Simulation summary

compound & symmetry & experiment & method & result \\
\hline
La$_{6}$SbP$_{2}$Te$_{3}$ & C2/m & - & r2SCAN+rVV10 & energy above hull (E$_{hull}$) 13 meV per atom; E$_{coh}$ 5.40 eV per atom; DOS at the Fermi level 0.39 per eV per atom; bare Sommerfeld coefficient 10.9 mJ/(mol K²); mass density 6.09 g cm⁻³; spin-orbit-corrected formation energy per atom -1.836 eV per atom \\
La$_{5}$Sb$_{4}$As & I4/mmm & - & r2SCAN+rVV10 & energy above hull (E$_{hull}$) 21 meV per atom; E$_{coh}$ 5.10 eV per atom; DOS at the Fermi level 0.07 per eV per atom; bare Sommerfeld coefficient 1.6 mJ/(mol K²); mass density 6.18 g cm⁻³; spin-orbit-corrected formation energy per atom -1.567 eV per atom \\
Zr$_{3}$Zn$_{3}$Al$_{2}$ & Cmcm & - & r2SCAN & energy above hull (E$_{hull}$) 52 meV per atom; E$_{coh}$ 4.00 eV per atom; DOS at the Fermi level 0.60 per eV per atom; bare Sommerfeld coefficient 11.36 mJ/(mol K²); mass density 6.07 g cm⁻³ \\
CeIr$_{3}$ & R$\bar{3}$m & Sommerfeld coefficient 21.68 mJ/(mol K²) (from the heat capacity, on a polycrystal) & r2SCAN & energy above hull (E$_{hull}$) 0.0 meV per atom; E$_{coh}$ 6.99 eV per atom; DOS at the Fermi level 0.76 per eV per atom; bare Sommerfeld coefficient 7.16 mJ/(mol K²); mass density 16.73 g cm⁻³; spin-orbit-corrected formation energy per atom -0.664 eV per atom \\
La$_{4}$Ni$_{13}$C$_{4}$ & Cmmm & - & r2SCAN & energy above hull (E$_{hull}$) 32 meV per atom; E$_{coh}$ 5.34 eV per atom; DOS at the Fermi level 0.48 per eV per atom; bare Sommerfeld coefficient 23.5 mJ/(mol K²); mass density 7.96 g cm⁻³ \\
Y$_{3}$CrAl$_{3}$Si$_{2}$ & P$\bar{6}$2m & - & r2SCAN & energy above hull (E$_{hull}$) 14 meV per atom; E$_{coh}$ 4.63 eV per atom; DOS at the Fermi level 0.27 per eV per atom; bare Sommerfeld coefficient 5.76 mJ/(mol K²); mass density 4.29 g cm⁻³ \\
Ag₃Cl₂F₆Rh & C2/m & - & r2SCAN & energy above hull (E$_{hull}$) 0.0 meV per atom; E$_{coh}$ 3.14 eV per atom; DOS at the Fermi level 0.32 per eV per atom; bare Sommerfeld coefficient 9.1 mJ/(mol K²); mass density 5.21 g cm⁻³ \\
Ti$_{4}$CoPd$_{3}$ & P4/mmm & - & r2SCAN & energy above hull (E$_{hull}$) 31 meV per atom; E$_{coh}$ 4.96 eV per atom; DOS at the Fermi level 0.85 per eV per atom; bare Sommerfeld coefficient 16.08 mJ/(mol K²); mass density 7.92 g cm⁻³ \\
Zr$_{3}$Ir$_{2}$CuAl$_{3}$ & P$\bar{6}$2m & - & r2SCAN & energy above hull (E$_{hull}$) 43 meV per atom; E$_{coh}$ 5.93 eV per atom; DOS at the Fermi level 0.34 per eV per atom; bare Sommerfeld coefficient 7.29 mJ/(mol K²); mass density 8.67 g cm⁻³; spin-orbit-corrected formation energy per atom -0.821 eV per atom \\
SrSc$_{4}$Ag$_{5}$ & P4/mmm & - & r2SCAN & energy above hull (E$_{hull}$) 36 meV per atom; E$_{coh}$ 3.46 eV per atom; DOS at the Fermi level 0.68 per eV per atom; bare Sommerfeld coefficient 16.1 mJ/(mol K²); mass density 6.24 g cm⁻³ \\
SrCo$_{5}$P$_{3}$ & Cmcm & - & r2SCAN & energy above hull (E$_{hull}$) 25 meV per atom; E$_{coh}$ 4.55 eV per atom; DOS at the Fermi level 0.35 per eV per atom; bare Sommerfeld coefficient 7.47 mJ/(mol K²); mass density 6.70 g cm⁻³ \\
MoPd$_{2}$Si$_{3}$ & Pmc2$_{1}$ & - & r2SCAN & energy above hull (E$_{hull}$) 76 meV per atom; E$_{coh}$ 5.14 eV per atom; DOS at the Fermi level 0.27 per eV per atom; bare Sommerfeld coefficient 3.84 mJ/(mol K²); mass density 7.47 g cm⁻³ \\
CeIrGe$_{3}$ & I4mm & Sommerfeld coefficient 80 mJ/(mol K²) (BaNiSn3 type) & r2SCAN & energy above hull (E$_{hull}$) 0.0 meV per atom; E$_{coh}$ 5.28 eV per atom; DOS at the Fermi level 0.28 per eV per atom; bare Sommerfeld coefficient 3.35 mJ/(mol K²); mass density 9.30 g cm⁻³; spin-orbit-corrected formation energy per atom -0.725 eV per atom \\
CmCr2B6 & Immm & - & r2SCAN & energy above hull (E$_{hull}$) 0.0 meV per atom; E$_{coh}$ 5.85 eV per atom; DOS at the Fermi level 0.33 per eV per atom; bare Sommerfeld coefficient 0.94 ×10⁻⁴ k_B/K per atom; mass density 8.35 g cm⁻³; M$_{tot}$ 5.69 μB per formula unit \\
Ag6CuF12 & R-3 & - & r2SCAN & energy above hull (E$_{hull}$) 9 meV per atom; E$_{coh}$ 3.05 eV per atom; DOS at the Fermi level 0.35 per eV per atom; bare Sommerfeld coefficient 15.8 mJ/(mol K²); mass density 5.79 g cm⁻³ \\
V5Ga4 & I4/mmm & - & r2SCAN & energy above hull (E$_{hull}$) 105 meV per atom; E$_{coh}$ 4.05 eV per atom; DOS at the Fermi level 0.46 per eV per atom; bare Sommerfeld coefficient 9.81 mJ/(mol K²); mass density 7.02 g cm⁻³ \\